First-principles data

According to r²SCAN, La6Ag5Ga (Immm, No. 71) has a La 5d PDOS at E_F (states/eV/La atom) of 1.29, a La 4f PDOS at E_F (states/eV/La atom) of 0.12, an Ag 4d PDOS at E_F (states/eV/Ag atom) of 0.081, a Ga 4s PDOS at E_F (states/eV/Ga atom) of 0.028 and a Ga 4p PDOS at E_F (states/eV/Ga atom) of 0.49. At the rVV10 level, TaHf2S2Se4 (Cm, No. 8) shows a frequency of the lowest Γ-point optical mode (negative values denote imaginary frequencies) of 58.05 cm-1. According to r²SCAN with spin–orbit coupling, Cs2Cd2SeS2 (C2/m) has a magnitude of the valence-band spin splitting of 0.00 meV, a valence-band spin-splitting coefficient α of 0.00 eV Å, a magnitude of the conduction-band spin splitting of 0.00 meV and a CB spin-splitting coefficient α of 0.00 eV Å. At the r²SCAN+rVV10 level, KPtPaSe3 (Cmcm) shows an E above hull of 11 meV atom⁻¹, a cohesive energy of 5.01 eV atom⁻¹, a density of 7.66 g/cm^3 and a ΔE_f with SOC of -1.337 eV atom⁻¹. At the HSE06 level, NbV3O8 (Cm) shows a calculated minimum vertical gap between the valence and conduction bands of 2.42 eV, a density of 4.28 g/cm^3 and a signed distance to the hull of all other phases (positive above) of 22 meV atom⁻¹. At the r²SCAN+rVV10 level, Ba2Al2S5 (C2/c, No. 15) shows an elastic stiffness C44 of 20.0 GPa, an elastic stiffness C55 of 21.7 GPa, an elastic stiffness C66 of 26.6 GPa, an elastic stiffness C15 of -9.0 GPa, an elastic stiffness C25 of 2.1 GPa and an elastic stiffness C35 of -2.3 GPa. According to mBEEF, Sm3CoSn (Pm-3m) (on the lattice of La3CoSn) (remark: doubtful) has a DOS within ~0.2 eV of E_F of 2.028 states/eV per atom, a spin polarization near the Fermi level of 86.83 % and a maximum site-projected spin moment of 5.603 Bohr magnetons. According to PBEsol, the point defect O_i^0 in CoPdSb2 (P-3m1, No. 164) (36-atom host supercell) has a largest displacement of a host atom of 0.666 Å. According to r²SCAN, Ba2Pt4Ga3Bi (P-4m2, No. 115) has an interband contribution to ε_2 at 0.5 eV of 71, an interband contribution to ε_2 at 0.75 eV of 48, an interband contribution to ε_2 at 1 eV of 33, an interband contribution to ε_2 at 1.25 eV of 28, an interband contribution to ε_2 at 1.5 eV of 25 and an interband contribution to ε_2 at 2 eV of 15. When MoSe2 (P63/mmc) is measured, the C11 is 191 GPa (single crystal, micro-Brillouin light scattering), the C12 is 49 GPa (single crystal, micro-Brillouin light scattering) and the C33 is 54.9 GPa (femtosecond pump-probe). At the r²SCAN level, 2H-MoSe2 (P63/mmc) shows a G_iso of 25.4 GPa, an isotropic Young's modulus of 61.6 GPa, a polycrystalline Poisson's ratio ν of 0.211, a C11 of 173 GPa, a C12 of 43.0 GPa and a C33 of 20.6 GPa. At the PBEsol level, BAl2N3 (Cc, No. 9) shows a V/N of 8.8 Å3/atom. As measured, MgNb2O6 (Pbcn) has an optical gap of 4.2 eV (single crystal, 15 K, optical absorption edge). At the r²SCAN+rVV10 level, columbite-type MgNb2O6 shows a calculated minimum vertical gap between the valence and conduction bands of 4.11 eV. At the r²SCAN level, SrMg2V2O8 (I41cd, No. 110) shows a largest electro-optic tensor element r_ij of 0.66 pm/V, a largest product of the cubed refractive index and the Pockels coefficient of 4.25 pm/V and a largest electro-optic n³r normalised to the permittivity along the field of 0.32 pm/V. According to PBEsol, KNbS3 (Amm2, No. 38) (-3.6% [001] uniaxial strain, lateral dimensions fixed) (remark: doubtful: the k-mesh, or the interpolation on it, may be too coarse) has a distance from niobium to the closest atom in its first coordination shell of 2.238 Å. Experiment gives Mg7Si2O8(OH)6 (P63) a formation enthalpy of -7114.6 kJ/mol (phase A, 298 K, drop solution calorimetry). At the r²SCAN level, Mg7Si2O8(OH)6 phase A shows a heat of formation of -2.46 eV atom⁻¹. At the HSE06 level, CdGaON (Pca21, No. 29) shows a heat of formation of -0.80 eV atom⁻¹.